Simulation summary

crystal; space group; theory; bulk modulus [GPa]; observed
Ca2Au2GaAl3; Cm; DFT-r2SCAN; 75; -
Rb4KTl3Cl8; No. 166; r2SCAN+rVV10; 21; -
Ti4CuInN2; No. 187; PET-OMat-S (machine-learned potential); 139; -
Ag2CuAlO4; P2/m; DFT-r2SCAN; 163; -
MnFeSi2; No. 4; DFT-r2SCAN; 201; -
Cu2ZnGeTe2S2; C2; DFT-r2SCAN; 66; -
HgGa2Te2Se2; No. 1; DFT-r2SCAN; 34; -
MgPd6Pt; Fm-3m; DFT-r2SCAN; 179; -
BaCdCl4; No. 88; r2SCAN+rVV10; 31; -
Ti2CuGe; No. 123; DFT-PBEsol; 144; -
NbNiCuAl; No. 216; DFT-PBEsol; 184; -
SeS; P212121; r2SCAN+rVV10; 13; -
Zn23GaCr7TaN32; Cm; DFT-r2SCAN; 168; -
RuIr2Zn; No. 123; DFT-r2SCAN; 273; -
Cr7Se8; No. 12; DFT-r2SCAN; 78; -
BaNi2P2; I4/mmm; DFT-r2SCAN; 81; -
HfTiNi4Al2; No. 123; DFT-r2SCAN; 177; -
Ti3Pt2Ga4; No. 12; DFT-r2SCAN; 147; -
ScPd5Au2; No. 55; DFT-r2SCAN; 166; -
Sr4ScTi3O12; No. 229; DFT-r2SCAN; 173; -
La2Zn5Ge; No. 63; DFT-r2SCAN; 75; -
WMo2O6; No. 136; r2SCAN+U; 219; -
Sr4Ni; Cmce; r2SCAN+rVV10; 16; -
monoclinic As2Te3; -; r2SCAN+D4; 24; bulk modulus 24 GPa (powder, high-pressure X-ray diffraction)